Computed values

compound	space group	case	functional	remark	result	expt.
K3Tl3AgBr8	C2/m	-	r2SCAN+rVV10	-	unsigned on-site spin magnetic moment (Ag, w/ SOC) 0.31 Bohr magnetons	-
CaFeGe₂O₆	P2₁/c	-	HSE06	-	size of the largest magnetic moment inside any iron atomic sphere 3.42 Bohr magnetons	CaFeGe2O6 (C2/c): ordered moment = 4.4 μB (for Fe, 4 K, neutron powder diffraction)
AgMgPdZr	F-43m	-	TM	-	density of states within about 0.2 eV of the Fermi energy 0.790 states/eV per atom; average Fermi velocity 3.908 10⁵ m/s	-
Ca₃Er₂N₆Pu	C2/m	-	r2SCAN	-	ΔE_f -1.54 eV per atom	-
half-Heusler ScPtSb	F-43m	(311) surface, ending in half a plane of Sc over Pt and, on the other side, ending in half a plane of Sc over Sb	r2SCAN	-	surface energy averaged over both terminations 1.53 J/m²; lowest empty surface level below the bottom of the conduction band 0.64 eV; mean tensile surface stress τ (in-plane average) 0.4 N/m	-
glassy Si₁₅Se₆₉.₇S₁₅.₃	-	-	r2SCAN+D3	a learned potential made the glass	ΔE_form -0.158 eV per atom	-
calcium magnesium silicide	P4/nmm	-	LDA (VWN)	-	calculated E_g 0.00 eV	CaMgSi (Pnma): band gap = 0.26 eV (photoemission)
LiFe2IO6	R3	-	SevenNet-0 (machine-learned potential)	without LO-TO splitting	highest-frequency Γ mode without LO–TO splitting 617 cm⁻¹	-
C₁₄H₂₈Cu₂O₂₀	P-1	(010) face, terminated by HO (out of H₂O), with H (out of H₂O) and H beneath, from the bulk band edges	r2SCAN+rVV10	-	surface EA 4.17 eV	-
AuGeP	C2	p-type carriers	r2SCAN + spin-orbit coupling	The undoped crystal's own electrons and holes change the coefficient by 10 μV/K or more up to 10¹⁸ per cm³ at 600 K and up to 10¹⁹ at 900 K, and the second set's often at heavier doping and lower temperature too. Those values hang on the gap, and on giving electrons and holes the same relaxation time. r2SCAN usually makes a gap too narrow. HSE06 gives these bands a gap of 0.57 eV	S (300 K, doping 1e+18 cm⁻³) 460 μV/K; S (300 K, doping 1e+19 cm⁻³) 270 μV/K; S (300 K, doping 1e+20 cm⁻³) 129 μV/K; S (300 K, doping 1e+21 cm⁻³) 44 μV/K	-
Ba3Pt3Zn2	Cmcm	-	r2SCAN	-	DOS(E_F) 0.45 per eV per atom	-
CoLa2C2	I4/mmm	-	PBEsol	-	magnetic moment 0.10 Bohr magnetons per atom	-